First-principles data

Crystal; Symmetry; System; Theory; Result; measured
orthorhombic TiNbOsB2; Pnnm; -; r2SCAN meta-GGA; "density 10.18 g/cm³; cohesive energy 7.14 eV/atom; states at Fermi level 0.30 per eV per atom"; -
platinum (Pt); -; pressure: 5 GPa; r2SCAN meta-GGA; volume 15.0 Å³ per atom; Pt (Fm-3m) at ambient pressure: volume = 15.09 Å³/atom (diffraction)